## W4B3, (010) slab, thickness: approx. 8 Å
r2SCAN meta-GGA results
average DOS within approximately ±0.2 eV of the Fermi level: 0.533 states/eV per atom

## MgMo3S4 [P-1], holes
HSE06 + SOC results
Seebeck coefficient α for a doping density of 1e+18/cm³ at 600 K: 720 μV/K
Seebeck coefficient α for a doping density of 1e+19/cm³ at 600 K: 522 μV/K
Seebeck coefficient α for a doping density of 1e+20/cm³ at 600 K: 326 μV/K
Seebeck coefficient α for a doping density of 1e+21/cm³ at 600 K: 141 μV/K

## MoMn2Al [Fm-3m, #225], (001) biaxial strain, ε = -3%
r2SCAN meta-GGA results
remark: doubtful
minimum optical phonon frequency ω_min at the Γ point (imaginary modes negative): 168.9 cm-1

## amorphous In39Sn38Ga23 oxide
r²SCAN+rVV10 results
remark: a learned potential made the glass
Born effective charge averaged over Ga atoms: 3.05 e
Born effective charge averaged over In atoms: 3.33 e
Born effective charge averaged over O atoms: -2.09 e
Born effective charge averaged over Sn atoms: 4.02 e

## Pd2InGa5 [Immm]
r2SCAN meta-GGA results
stiffness matrix element C11: 107 GPa
stiffness matrix element C12: 60.1 GPa
stiffness matrix element C13: 99.1 GPa
stiffness matrix element C22: 149 GPa
stiffness matrix element C23: 61.7 GPa
stiffness matrix element C33: 142 GPa

## D023 hafnium trialuminide [I4/mmm, #139], (101) slab, outermost layer a half-occupied layer of Al, subsurface Al, Al, Al and Hf and, on the other side, outermost layer a half-occupied layer of Al, subsurface Al and Hf
r2SCAN meta-GGA results
averaged surface energy E_surf: 1.84 J m⁻²
isotropic part of the mean tensile surface stress: 2.0 N/m

## TiRuIrGa [F-43m, #216], absolute temperature 300 K
r2SCAN meta-GGA results
frequency at 50% cumulative lattice thermal conductivity for 100 nm grains: 107 cm-1
frequency at 90% cumulative lattice thermal conductivity for 100 nm grains: 213 cm-1

## TaIr2Al5 [I4/mmm, #139]
r2SCAN meta-GGA results
cell volume per atom: 15 A^3/atom

## Bi3CoO7 [Ama2, #40]
r²SCAN+U results
remark: without LO-TO splitting
ω_max(Γ): 606 cm-1

## EuAuBi [P63/mmc]
OFR2 results
maximum local spin moment: 6.397 μB

## MnCo2Ir [P4/mmm, #123]
r2SCAN meta-GGA results
total magnetic moment per atom: 1.1 Bohr magnetons per atom

## Ta2WMn [Fm-3m, #225]
r2SCAN meta-GGA results
free-carrier plasma frequency: 5.47 eV
rms band velocity at the Fermi level: 6.00 ×10⁵ m/s
ρ0λ product: 11.4 ×10⁻¹⁶ Ω m²
transport spin polarization Pt: -56 %

## CuInGeSe4 [I-4, #82], In antisite on the Cu site
r²SCAN+rVV10 with HSE06 band edges results
remark: further charges may be stable
emission FWHM at room temperature for hole capture in charge state 0: 0.36 eV

## MnPd14Cu [P4/mmm]
r2SCAN meta-GGA results
cell volume per atom: 15 A^3/atom

## BaAs2 [Pc, #7]
DD-RSH-CAM with spin-orbit coupling results
computed Eg^dir − Eg (DD-RSH-CAM): 0.04 eV

## Cu2SiSeS2 [Imm2, #44]
r2SCAN meta-GGA results
distance between the nearest silicon and sulfur atoms: 2.11 Å
distance between the nearest copper and sulfur atoms: 2.27 Å
distance between the nearest silicon and selenium atoms: 2.38 Å

## L12 CrPt3 [Pm-3m]
r2SCAN meta-GGA results
c12: 184.4 GPa
c44: 105.3 GPa
maximum local spin moment: 3.183 μB
Voigt-Reuss-Hill Poisson ratio ν_VRH: 0.326
polycrystalline longitudinal sound velocity: 4.491 km s⁻¹
speed of sound (shear waves, polycrystal): 2.284 km s⁻¹
measured: ordered moment = 2.22 μB (for Cr, 300 K, ordered alloy)

## LuTa3O9 [Pnma, #62], absolute temperature 300 K
r2SCAN meta-GGA results
frequency at 50% cumulative lattice thermal conductivity for 100 nm grains: 72 cm-1
frequency at 90% cumulative lattice thermal conductivity for 100 nm grains: 247 cm-1

## Ba2Co(SeO3)2Cl2 [Pnnm, #58]
r²SCAN+U results
one-dimensional rms displacement of Ba atoms at 0 K: 0.040 Å
one-dimensional rms displacement of Co atoms at 0 K: 0.044 Å
one-dimensional rms displacement of Se atoms at 0 K: 0.040 Å
one-dimensional rms displacement of Cl atoms at 0 K: 0.061 Å
one-dimensional rms displacement of O atoms at 0 K: 0.064 Å

## GaAlPSb [Pmm2, #25]
BLYP results
remark: doubtful: the gap is so narrow that the bands may be inverted
me*: 0.14 mₑ

## elemental gallium [Cmcm, #63], (010) slab, 4.0-Å-thick slab
r2SCAN meta-GGA results
E_vac − EF: 4.6 eV
measured: Ga (Cmce): work function = 4.2 eV

## ordered Ga0.6Al0.4 [Fdd2, #43]
r2SCAN meta-GGA results
density of electronic states at εF: 0.36 per eV per atom

## Cu2InBSe4 [I-4, #82]
ensemble Monte Carlo (on r²SCAN's valleys corrected by HSE06) results
relative decrease in electron velocity between the peak-velocity field and twice that field: 21 %
peak electron drift velocity: 1.59 10⁷ cm/s
field strength at which the electron drift velocity rises to 90% of its maximum: 12 kV/cm
electron drift mobility in the field direction from Monte Carlo simulation: 1400 cm2/V·s
field E_peak of maximum electron drift velocity: 17 kV/cm
average carrier energy for electrons under a 100 kV/cm applied field: 0.613 eV

## Na2HI [P4/nmm, #129]
r2SCAN meta-GGA results
hole effective mass mh* in the (001) plane: 3.4 mₑ
c-axis hole mass mh,c: 9.0 mₑ